Calculated properties

- LiAg$_{3}$Br$_{4}$ (lithium silver bromide) in I$\bar{4}$2m, No. 121: hybrid DFT (HSE06) computed band gap 3.07 eV
- YPd$_{4}$Si (yttrium palladium silicide) in Cmmm, No. 65: DFT (r2SCAN) interband ε2 (3 eV) 9.7, interband ε2 (5 eV) 5.7
- copper(III) fluoride in Im$\bar{3}$, No. 204, Cd substitutional on Cu (CdCu), 1 of 8 replaced: PET-OMat-S (machine-learned potential) substitution energy -0.94 eV
- indium monotelluride (101) surface in I4/mcm, No. 140, 10.8 Å thin film: hybrid DFT (HSE06) (remark: doubtful: the gap is so narrow that the bands may be crossed or inverted) computed smallest direct gap 0.762 eV; vs measured: bulk InTe (tetragonal TlSe-type, I4/mcm): band gap 0.4 eV (77 K, scanning tunnelling spectroscopy)
- Sc5Mg2RuRh2 in P4/mbm: DFT (r2SCAN) wavelength (dip in reflectance) 430 nm, reflectance (dip in reflectance) 48 %
- intermetallic Ca$_{4}$LaMg$_{5}$ in P4/mmm, No. 123: DFT (r2SCAN) states at the Fermi level per eV per atom of its element (Ca 3d) 0.79, states at the Fermi level per eV per atom of its element (La 5d) 1.42, states at the Fermi level per eV per atom of its element (La 4f) 0.12
- PdAu$_{3}$H (palladium gold hydride) in P4/mmm, No. 123: DFT-PBEsol bulk modulus 182 GPa
- ZnInGaO4 in R3m, Co on Ga's site, in the growth that favours it most: r2SCAN with HSE06 band edges formation energy with Fermi level at valence band top (charge +2) -0.79 eV, formation energy with Fermi level at valence band top (charge +1) -0.34 eV, formation energy with Fermi level at valence band top (charge 0) 0.84 eV, formation energy with Fermi level at valence band top (charge -1) 3.33 eV